Computed values

According to DFT (r2SCAN), Sr3Pd2Cu3 (Cmcm) has an E$_{hull}$ of 44 meV/atom, an atomization energy per atom of 3.46 eV per atom, a DOS at the Fermi level of 0.35 per eV per atom, a bare electronic specific heat coefficient γ of 6.48 mJ/(mol K²) and a ρ of 5.76 g/cm³. According to PBEsol+DMFT, Co$_3$Pt$_6$CuNi$_2$ (C2/m, No. 12) has a Sommerfeld coefficient γ of 260.6 mJ/(mol K²). At the DFT (r2SCAN) level, Yb$_2$GaAsO$_6$ (C2/m, No. 12) shows an E$_{hull}$ of 248 meV/atom, an atomization energy per atom of 5.05 eV per atom, a DOS at the Fermi level of 1.06 per eV per atom, a bare electronic specific heat coefficient γ of 24.9 mJ/(mol K²), a ρ of 8.74 g/cm³ and a ΔE$_f$ with SOC of -2.376 eV per atom. At the DFT (r2SCAN) level, Ba$_2$Pt$_4$Ga$_3$Si (P$\bar{4}$m2, No. 115) shows an E$_{hull}$ of 86 meV/atom, an atomization energy per atom of 4.86 eV per atom, a DOS at the Fermi level of 0.54 per eV per atom, a bare electronic specific heat coefficient γ of 12.7 mJ/(mol K²), a ρ of 10.38 g/cm³ and a ΔE$_f$ with SOC of -0.838 eV per atom. At the r²SCAN+rVV10 level, non-crystalline Ga$_{16}$Ge$_{45}$Se$_{39}$ (remark: a learned potential made the glass) shows a phonon entropy at room temperature of 4.52 k_B per atom and a zero-point energy of 28.6 meV/atom. According to DFT (r2SCAN), SrMg$_3$In$_4$ (P4/mmm, No. 123) has an E$_{hull}$ of 88 meV/atom, an atomization energy per atom of 2.30 eV per atom, a DOS at the Fermi level of 0.33 per eV per atom, a bare electronic specific heat coefficient γ of 6.24 mJ/(mol K²) and a ρ of 5.10 g/cm³. At the DFT (r2SCAN) level, Rh$_2$SnAs (P2$_1$/c, No. 14) shows an E$_{hull}$ of 0.0 meV/atom, an atomization energy per atom of 4.83 eV per atom, a DOS at the Fermi level of 0.18 per eV per atom, a bare electronic specific heat coefficient γ of 1.72 mJ/(mol K²), a ρ of 9.83 g/cm³ and a ΔE$_f$ with SOC of -0.575 eV per atom. According to first-order quasi-harmonic phonons in HSE06 (with r²SCAN's k-mesh correction), CaNi$_2$Al (P6$_3$/mmc, No. 194) has an orientationally averaged CLTE at room temperature calculated with HSE06 of 12.02 ppm/K, a HSE06 average coefficient of linear thermal expansion between 300 and 1000 K of 12.7 ppm/K, a mode-averaged Gruneisen parameter ⟨γ⟩ from HSE06 at room temperature of 1.04, a HSE06 thermal pressure coefficient at room temperature of 2.24 MPa/K, a HSE06 bulk modulus (Reuss average) at room temperature of 61.3 GPa and a C$_p$(300 K) from HSE06 of 94.8 J/(mol K). According to PBEsol+DMFT, a Co$_4$Pt(110) slab (I4/m, No. 87) (4.0 Å thin film) has a Sommerfeld coefficient γ of 189.70 mJ/(mol K²). At the DFT (r2SCAN) level, FePt$_2$Ag (R$\bar{3}$m, No. 166) shows an E$_{hull}$ of 62 meV/atom, an atomization energy per atom of 4.90 eV per atom, a DOS at the Fermi level of 0.55 per eV per atom, a bare electronic specific heat coefficient γ of 5.20 mJ/(mol K²), a ρ of 15.26 g/cm³ and a ΔE$_f$ with SOC of -0.154 eV per atom. According to DFT (r2SCAN), Remeika phase La$_3$Co$_4$Sn$_{13}$ has an E$_{hull}$ of 25 meV/atom, an atomization energy per atom of 3.97 eV per atom, a DOS at the Fermi level of 0.35 per eV per atom, a bare electronic specific heat coefficient γ of 16.6 mJ/(mol K²), a ρ of 8.14 g/cm³ and a ΔE$_f$ with SOC of -0.312 eV per atom. According to PBEsol+DMFT, hexagonal niobium diboride (NbB2) has a Sommerfeld coefficient γ of 2.721 mJ/(mol K²). Experimentally, NbB2 (P6/mmm) has a Sommerfeld coefficient of 2.361 mJ/(mol K²). According to DFT (r2SCAN), BaNi2Ge2 (C2/m) has an E$_{hull}$ of 0.0 meV/atom, an atomization energy per atom of 4.34 eV per atom, a DOS at the Fermi level of 0.37 per eV per atom, a bare electronic specific heat coefficient γ of 4.35 mJ/(mol K²) and a ρ of 6.47 g/cm³. At the DFT (r2SCAN) level, SrPtAs (P$\bar{6}$m2, No. 187) shows an E$_{hull}$ of 7 meV/atom, an atomization energy per atom of 4.61 eV per atom, a DOS at the Fermi level of 0.48 per eV per atom, a bare electronic specific heat coefficient γ of 3.39 mJ/(mol K²), a ρ of 8.37 g/cm³ and a ΔE$_f$ with SOC of -1.130 eV per atom. In experiments on SrPtAs (P63/mmc), the Sommerfeld coefficient is 7.32 mJ/(mol K²). At the r²SCAN+rVV10 level, La$_5$PtSb$_2$ (Pbam, No. 55) shows an E$_{hull}$ of 6 meV/atom, an atomization energy per atom of 5.24 eV per atom, a DOS at the Fermi level of 0.70 per eV per atom, a bare electronic specific heat coefficient γ of 13.28 mJ/(mol K²), a ρ of 7.45 g/cm³ and a ΔE$_f$ with SOC of -1.132 eV per atom. According to DFT (PBEsol), CaAs$_2$ (P2$_1$/m, No. 11) has a lowest zone-center optical phonon frequency (negative if imaginary) of 70.40 1/cm, an average linear CTE at room temperature of 12.21 ppm/K, a Grüneisen parameter at room temperature of 0.983, a C$_p$(300 K) of 72.06 J/(mol K) and an absolute entropy at 298.15 K of 108.39 J/(mol K). At the r²SCAN+U level, Ni$_3$VO$_4$(AsO$_4$) (C2/m, No. 12) shows a lattice vibrational entropy at 50 K of 8 J/(mol K), a lattice vibrational entropy at 100 K of 43 J/(mol K), a lattice vibrational entropy at 200 K of 136 J/(mol K), a lattice vibrational entropy at 298 K of 221 J/(mol K), a lattice vibrational entropy at 600 K of 410 J/(mol K) and a lattice vibrational entropy at 1000 K of 566 J/(mol K). At the PBEsol+DMFT level, TiFe (Cmmm, No. 65) shows a Sommerfeld coefficient γ of 6.374 mJ/(mol K²). In the lab, TiFe (CsCl type, Pm-3m) shows a Sommerfeld coefficient of 0.18 mJ/(mol K²) (annealed). At the DFT (r2SCAN) level, Mg2AgGa (P4/mmm) shows an E$_{hull}$ of 30 meV/atom, an atomization energy per atom of 2.44 eV per atom, a DOS at the Fermi level of 0.30 per eV per atom, a bare electronic specific heat coefficient γ of 2.80 mJ/(mol K²) and a ρ of 5.14 g/cm³. According to DFT (r2SCAN), CaMgCuGe$_2$ (I$\bar{4}$m2, No. 119) has an E$_{hull}$ of 34 meV/atom, an atomization energy per atom of 3.53 eV per atom, a DOS at the Fermi level of 0.20 per eV per atom, a bare electronic specific heat coefficient γ of 2.40 mJ/(mol K²) and a ρ of 4.70 g/cm³. According to r²SCAN+rVV10, CsAu$_3$S$_2$ (P$\bar{3}$m1, No. 164) has a lattice vibrational entropy at 50 K of 78.0 J/(mol K), a lattice vibrational entropy at 100 K of 143.4 J/(mol K), a lattice vibrational entropy at 200 K of 226.2 J/(mol K), a lattice vibrational entropy at 298 K of 280.8 J/(mol K), a lattice vibrational entropy at 600 K of 382.2 J/(mol K) and a lattice vibrational entropy at 1000 K of 457.8 J/(mol K). According to DFT (r2SCAN), Cu$_{11}$Sb$_3$ with 11 of 22 Cu atoms replaced by Au (remark: it fails the test of stability) has a volume change on formation from the elements of -3.05 %, an enthalpy of formation from the elements of 0.0548 eV/atom and an energy relative to the lowest-energy decomposition products of 0.10 eV/atom. At the DFT (r2SCAN) level, Cu$_2$ZrGa (Fm$\bar{3}$m, No. 225) shows an E$_{hull}$ of 61 meV/atom, an atomization energy per atom of 4.41 eV per atom, a DOS at the Fermi level of 0.28 per eV per atom, a bare electronic specific heat coefficient γ of 2.68 mJ/(mol K²) and a ρ of 8.10 g/cm³. At the DFT (r2SCAN) level, scandium aluminate (ScAlO$_3$) (P2$_1$/m, No. 11) shows a lattice vibrational entropy at 50 K of 1.5 J/(mol K), a lattice vibrational entropy at 100 K of 10.0 J/(mol K), a lattice vibrational entropy at 200 K of 39.0 J/(mol K), a lattice vibrational entropy at 298 K of 68.5 J/(mol K), a lattice vibrational entropy at 600 K of 139.5 J/(mol K) and a lattice vibrational entropy at 1000 K of 199.0 J/(mol K). According to DFT (r2SCAN), Th6Mn23-type Zr$_6$Fe$_{23}$ (Fm$\bar{3}$m, No. 225) has an E$_{hull}$ of 5 meV/atom, an atomization energy per atom of 5.01 eV per atom, a DOS at the Fermi level of 0.58 per eV per atom, a bare electronic specific heat coefficient γ of 39.7 mJ/(mol K²) and a ρ of 7.50 g/cm³. According to PBEsol+DMFT, vanadium dioxide(R) (VO2) has a Sommerfeld coefficient γ of 21.690 mJ/(mol K²). According to DFT (r2SCAN), Cu2PdGeS4 (I-42m) has an E$_{hull}$ of 102 meV/atom, an atomization energy per atom of 3.79 eV per atom, a DOS at the Fermi level of 0.54 per eV per atom, a bare electronic specific heat coefficient γ of 10.08 mJ/(mol K²) and a ρ of 4.86 g/cm³. According to DFT (r2SCAN), Ca4AuSn3 (Pmm2) has an E$_{hull}$ of 52 meV/atom, an atomization energy per atom of 3.42 eV per atom, a DOS at the Fermi level of 0.58 per eV per atom, a bare electronic specific heat coefficient γ of 10.96 mJ/(mol K²), a ρ of 5.05 g/cm³ and a ΔE$_f$ with SOC of -0.734 eV per atom. According to DFT (r2SCAN), Ti$_2$Mo$_4$In$_3$C$_3$ (C2/c, No. 15) has an E$_{hull}$ of 73 meV/atom, an atomization energy per atom of 5.49 eV per atom, a DOS at the Fermi level of 0.47 per eV per atom, a bare electronic specific heat coefficient γ of 13.4 mJ/(mol K²) and a ρ of 8.11 g/cm³. At the r²SCAN+U level, 2H-cuprous ferrite (CuFeO2) shows a C$_V$ at 50 K of 16.0 J/(mol K), a C$_V$ at 100 K of 35.6 J/(mol K), a C$_V$ at 200 K of 64.0 J/(mol K), a C$_V$ at 298 K of 78.8 J/(mol K), a C$_V$ at 600 K of 93.6 J/(mol K) and a C$_V$ at 1000 K of 97.2 J/(mol K). When CuFeO2 (R-3m) is measured, the heat capacity is 19.13 cal/(mol K) (298 K). According to DFT (r2SCAN), Ce2HfTaN5 (Cmc21) has an E$_{hull}$ of 37 meV/atom, an atomization energy per atom of 6.82 eV per atom, a DOS at the Fermi level of 0.27 per eV per atom, a bare electronic specific heat coefficient γ of 5.76 mJ/(mol K²), a ρ of 9.47 g/cm³ and a ΔE$_f$ with SOC of -1.679 eV per atom. At the PBEsol+DMFT level, LiAgCu$_4$Ga$_2$S$_8$ (Amm2, No. 38) shows a Sommerfeld coefficient γ of 24.29 mJ/(mol K²).